First-principles data

[r²SCAN+rVV10] monoclinic dicesium uranyl tetrachloride (Cs2UO2Cl4) [C2/m, monoclinic]: entropy of lattice vibrations at 50 K = 74.7 J/(mol K), entropy of lattice vibrations at 100 K = 162.9 J/(mol K), entropy of lattice vibrations at 200 K = 283.5 J/(mol K), entropy of lattice vibrations at 298 K = 362.7 J/(mol K), entropy of lattice vibrations at 600 K = 510.3 J/(mol K), entropy of lattice vibrations at 1000 K = 622.8 J/(mol K)
[PBEsol+DMFT] orthorhombic In2TiY2 [Immm, orthorhombic]: electronic specific-heat coefficient γ = 22.460 mJ/(mol K²)
[DFT-r2SCAN] orthorhombic Zr5Ge2As2 [Cmce, orthorhombic]: formation energy relative to the convex hull = 0.0 meV atom⁻¹, atomisation energy per atom = 5.77 eV atom⁻¹, D(EF) = 0.29 per eV per atom, γ_bare = 6.12 mJ/(mol K²), density = 7.10 g/cm^3
[r²SCAN+U] orthorhombic Np2ClF6 [Immm, orthorhombic]: formation energy relative to the convex hull = 48 meV atom⁻¹, D(EF) = 0.57 per eV per atom, γ_bare = 11.97 mJ/(mol K²), density = 7.38 g/cm^3, DOS(EF) (with SOC) = 0.62 per eV per atom
[DFT-r2SCAN] tetragonal AlInY2 [P4/mmm, tetragonal]: formation energy relative to the convex hull = 75 meV atom⁻¹, atomisation energy per atom = 4.07 eV atom⁻¹, D(EF) = 0.41 per eV per atom, γ_bare = 3.92 mJ/(mol K²), density = 5.32 g/cm^3
[PBEsol+DMFT] L12 Ni3Pt [Pm-3m, cubic]: electronic specific-heat coefficient γ = 41.32 mJ/(mol K²)
[PBEsol+DMFT] monoclinic V2ZrHfSe8 [C2/m, monoclinic], 2D sheet, 2 layers: electronic specific-heat coefficient γ = 57.83 mJ/(mol K²)
[DFT-r2SCAN] Nb2PdSe5 [C2/m]: formation energy relative to the convex hull = 9 meV atom⁻¹, atomisation energy per atom = 4.56 eV atom⁻¹, D(EF) = 0.30 per eV per atom, γ_bare = 5.76 mJ/(mol K²), density = 6.55 g/cm^3
[DFT-r2SCAN] monoclinic PtMgLa [P21/m, monoclinic]: formation energy relative to the convex hull = 0.0 meV atom⁻¹, atomisation energy per atom = 4.73 eV atom⁻¹, D(EF) = 0.68 per eV per atom, γ_bare = 4.77 mJ/(mol K²), density = 8.47 g/cm^3, DFT+SOC formation energy = -0.938 eV atom⁻¹
[PET-OMAD-S (machine-learned potential)] rhombohedral magnesium selenide (MgSe) [R3m, rhombohedral]: softest optical mode frequency at q = 0 (negative if unstable) = 36.71 cm-1, mean linear expansion coefficient α at room temperature = 3.286 ppm/K, mode-averaged Grüneisen parameter at room temperature = 0.306, Cp at room temperature = 46.24 J/(mol K), entropy (298.15 K) = 68.34 J/(mol K); vs experiment: MgSe (rock salt, Fm-3m): heat capacity = 47.98 J/(mol K) (298 K), standard entropy = 62.76 J/(mol K) (298 K)
[r²SCAN+rVV10] amorphous Ba30Si30Zr22La18 oxide (remark: a learned potential made the glass): S_vib at room temperature = 2.67 k_B per atom, zero-point energy = 69.9 meV atom⁻¹
[r²SCAN+rVV10] rhombohedral GaYTe2 [R-3m, rhombohedral]: formation energy relative to the convex hull = 92 meV atom⁻¹, atomisation energy per atom = 4.16 eV atom⁻¹, D(EF) = 0.014 per eV per atom, γ_bare = 0.12 mJ/(mol K²), density = 5.60 g/cm^3, DFT+SOC formation energy = -1.056 eV atom⁻¹
[DFT (LDA)] orthorhombic Al2Ru [Fddd, orthorhombic], at 8 GPa: softest optical mode frequency at q = 0 (negative if unstable) = 146.7 cm-1, mean linear expansion coefficient α at room temperature = 6.453 ppm/K, mode-averaged Grüneisen parameter at room temperature = 1.597, Cp at room temperature = 63.39 J/(mol K), entropy (298.15 K) = 60.39 J/(mol K); vs experiment: Al2Ru (orthorhombic TiSi2 type, Fddd) at ambient pressure: heat capacity = 62.01 J/(mol K) (ceramic, 300 K, laser flash)
[PBEsol+DMFT] trigonal Mn6O [P-31m, trigonal], -0.75% uniaxial strain along [11-20]: electronic specific-heat coefficient γ = 36.288 mJ/(mol K²)
[DFT-r2SCAN] orthorhombic Sc5Sb2P [Pnma, orthorhombic]: formation energy relative to the convex hull = 0.0 meV atom⁻¹, atomisation energy per atom = 4.71 eV atom⁻¹, D(EF) = 0.66 per eV per atom, γ_bare = 12.40 mJ/(mol K²), density = 4.80 g/cm^3, DFT+SOC formation energy = -1.129 eV atom⁻¹
[DFT-r2SCAN] tetragonal Ir3CrTi4 [P4/mmm, tetragonal]: formation energy relative to the convex hull = 76 meV atom⁻¹, atomisation energy per atom = 6.16 eV atom⁻¹, D(EF) = 0.79 per eV per atom, γ_bare = 14.96 mJ/(mol K²), density = 11.66 g/cm^3, DFT+SOC formation energy = -0.709 eV atom⁻¹